According to HSE06, arsenic-site chlorine in chalcopyrite CdSiAs2 (site fraction 1/16) has a lattice parameter a of 5.911 Å, a c-axis lattice parameter of 11.17 Å, an average bond length at the dopant site (4 nearest neighbors) of 2.840 Å and a change in average atomic volume of 1.607 %.
At the PBEsol level, gallium-site germanium in BaGa2O4 [#40] (site fraction 1/12) shows a lattice parameter a of 8.828 Å, a cell parameter along the b axis of 9.302 Å, a c-axis lattice parameter of 5.353 Å, an average bond length at the dopant site (4 nearest neighbors) of 1.782 Å and a change in average atomic volume of 0.623 %.
According to r²SCAN, Ag2Cu3CoSn2 [#6] (at 6 GPa) has a lattice parameter a of 4.598 Å, a cell parameter along the b axis of 4.373 Å, a c-axis lattice parameter of 5.833 Å, a density of 9.949 g/cm3, a nearest-neighbor distance averaged over all atoms of 2.615 Å and a minimum distance from Ag to its nearest neighbors of 2.616 Å.
At the r²SCAN level, CsCdTlCl6 [#149] (under biaxial strain of +1.5% in the (0001) plane) shows a lattice parameter a of 6.907 Å, a c-axis lattice parameter of 7.682 Å, a density of 3.466 g/cm3, a nearest-neighbor distance averaged over all atoms of 2.722 Å, a minimum distance from Cs to its nearest neighbors of 3.502 Å and a distance from cesium to the furthest atom in its first coordination sphere of 3.502 Å.
At the HSE06 level, Cd3ZnSTe3 [#160] (under biaxial strain of -1.5% in the (11-20) plane) shows a lattice parameter a of 4.408 Å, a c-axis lattice parameter of 43.07 Å, a density of 5.542 g/cm3, a nearest-neighbor distance averaged over all atoms of 2.647 Å, a minimum distance from S to its nearest neighbors of 2.526 Å and a distance from sulfur to the furthest atom in its first coordination sphere of 2.651 Å.
At the r²SCAN level, MgHgS2 [R3m] (at 3 GPa) shows a lattice parameter a of 4.047 Å, a c-axis lattice parameter of 19.62 Å, a density of 5.171 g/cm3, a nearest-neighbor distance averaged over all atoms of 2.442 Å, a minimum distance from Hg to its nearest neighbors of 2.520 Å and a distance from mercury to the furthest atom in its first coordination sphere of 2.525 Å.
According to r²SCAN, CaCoRuGe2 [#119] (+0.8% strain applied along the [001] axis) has a lattice parameter a of 4.085 Å, a c-axis lattice parameter of 10.29 Å, a density of 6.678 g/cm3, a nearest-neighbor distance averaged over all atoms of 2.540 Å, a minimum distance from Ca to its nearest neighbors of 3.192 Å and a distance from calcium to the furthest atom in its first coordination sphere of 3.285 Å.
Experiment gives C10H14O4Pt (P-1) a = 5.724, b = 7.075, c = 7.942 Å (single crystal, 200 K, single-crystal X-ray diffraction, on the paper's own axes). At the HSE06+D3 level, C10H14O4Pt [#2] (under biaxial strain of -0.8% in the (001) plane) shows a lattice parameter a of 5.742 Å, a cell parameter along the b axis of 6.833 Å, a c-axis lattice parameter of 7.908 Å, a density of 2.437 g/cm3, a nearest-neighbor distance averaged over all atoms of 1.171 Å and a minimum distance from Pt to its nearest neighbors of 1.980 Å.
In experiments on ZrS2 (P-3m1), a = 3.69 Å (CdI2 type). At the r2SCAN-L level, 1T-ZrS2 [P-3m1] shows a lattice parameter a of 3.682 Å and a c-axis lattice parameter of 6.055 Å.
According to r²SCAN, BaAl2ZrO6 [P21/c] (+2.4% biaxial strain in the (001) plane) has a lattice parameter a of 5.650 Å, a cell parameter along the b axis of 5.324 Å, a c-axis lattice parameter of 10.38 Å, a density of 4.496 g/cm3, a nearest-neighbor distance averaged over all atoms of 1.877 Å and a minimum distance from Zr to its nearest neighbors of 2.013 Å.
According to PBEsol, Zn substituting for Tl in ThTl2Au2Te4 [C2/m] (1 in 8) has a lattice parameter a of 17.00 Å, a cell parameter along the b axis of 4.570 Å, a c-axis lattice parameter of 8.214 Å and a change in average atomic volume of 0.150 %.
According to PBE, Rb4Ge(P2S6)2 [C2/c] has a lattice parameter a of 12.918 Å, a cell parameter along the b axis of 8.406 Å, a c-axis lattice parameter of 24.268 Å and a β of 101.68 degrees.
At the r²SCAN level, MoCo5 [Cmmm] (+1.5% biaxial strain in the (100) plane) shows a lattice parameter a of 3.455 Å, a cell parameter along the b axis of 11.10 Å, a c-axis lattice parameter of 3.586 Å, a density of 9.434 g/cm3, a nearest-neighbor distance averaged over all atoms of 2.463 Å and a minimum distance from Mo to its nearest neighbors of 2.490 Å.
According to r²SCAN, nickel-site copper in SrNi2Ge [#194] (site fraction 1/16) has a lattice parameter a of 4.103 Å, a c-axis lattice parameter of 10.48 Å, an average bond length at the dopant site (6 nearest neighbors) of 2.455 Å and a change in average atomic volume of 0.415 %.
According to r2SCAN+rVV10, Zr2SSeTe2 [#156] (under biaxial strain of -3% in the (0001) plane) has a lattice parameter a of 3.746 Å, a c-axis lattice parameter of 13.10 Å, a density of 5.724 g/cm3, a nearest-neighbor distance averaged over all atoms of 2.699 Å, a minimum distance from Te to its nearest neighbors of 2.892 Å and a distance from tellurium to the furthest atom in its first coordination sphere of 2.902 Å.
According to HSE06, thortveitite-type Sc2Ge2O7 has a lattice parameter a of 6.558 Å, a cell parameter along the b axis of 8.730 Å, a c-axis lattice parameter of 4.922 Å, a density of 4.195 g/cm3, a nearest-neighbor distance averaged over all atoms of 1.802 Å and a cell angle beta (conventional cell) of 102.7 degrees.